Values from experiment

Cs2MgSn3Se8 (P212121, 56 atoms per cell, 293 K, diffraction) | experimental | unit cell volume 1860 Å³
GdBa2SbO6 (Fm-3m, Z = 4) | experimental | unit cell volume 612 Å³
MnO2 (cryptomelane, α, I4/m, 24 atoms per cell) | experimental | unit cell volume 274 Å³
PbO2 (fluorite, Fm-3m, 12 atoms per cell) | experimental | unit cell volume 153 Å³